Computed values

monoclinic Ba3NCl3 [C2/m] was studied in r2SCAN+rVV10, where its EFG Vzz (N) equals 1.66 ×10²¹ V/m², its quadrupole asymmetry parameter for nitrogen equals 0.33, its magnitude of CQ(N) equals 0.821 MHz and its highest zero-field quadrupole resonance frequency of the N nuclei equals 0.683 MHz. Within r²SCAN, orthorhombic DyAuAl [Pnma] is found to have a stiffness matrix element C11 of 169 GPa, a stiffness matrix element C12 of 62.7 GPa, a stiffness matrix element C13 of 68.3 GPa, a stiffness matrix element C22 of 175 GPa, a stiffness matrix element C23 of 85.7 GPa and a stiffness matrix element C33 of 159 GPa. rhombohedral cesium hexafluorobismuthate [R-3] was studied in r²SCAN, where its average Bader volume of Cs equals 35.4 Å³, its average Bader volume of Bi equals 11.6 Å³ and its average Bader volume of F equals 17.2 Å³. Within r2SCAN+D3(BJ), Ga7AlSe5S3 [P3m1] (+0.75% biaxial strain in the (0001) plane) is found to have a strain-induced change in total energy of 0.948 meV/atom and an average in-plane normal stress (+ tensile, − compressive) of 1.020 GPa. Within HSE, K2VCl6 [Pnnm] is found to have a theoretical smallest direct band-gap energy Eg,dir of 2.33 eV. Within r2SCAN + SOC, holes in orthorhombic BaF2 [Pnma] (remark: The holes are so heavy that they may hop rather than move in bands, which the calculation assumes) is found to have a Seebeck coefficient α for a doping density of 1e+18/cm³ at 300 K of 762 μV K⁻¹, a Seebeck coefficient α for a doping density of 1e+19/cm³ at 300 K of 564 μV K⁻¹, a Seebeck coefficient α for a doping density of 1e+20/cm³ at 300 K of 369 μV K⁻¹ and a Seebeck coefficient α for a doping density of 1e+21/cm³ at 300 K of 191 μV K⁻¹. monoclinic LaNi3Zn9 [C2/m] was studied in r²SCAN, where its reflectance at a wavelength of 450 nm equals 59 %, its reflectance at a wavelength of 550 nm equals 57 %, its reflectance at a wavelength of 633 nm equals 57 % and its reflectance at a wavelength of 650 nm equals 58 %. Within PET-OMat-S+D3(BJ) (machine-learned potential), monoclinic C4H10N12O8 [C2/c] (at 6 GPa) is found to have an average volume per atom of 8.2 Å³/atom. In experiments on C4H10N12O8 (C2/c) at ambient pressure, the volume is 10.27 Å³/atom (296 K, diffraction).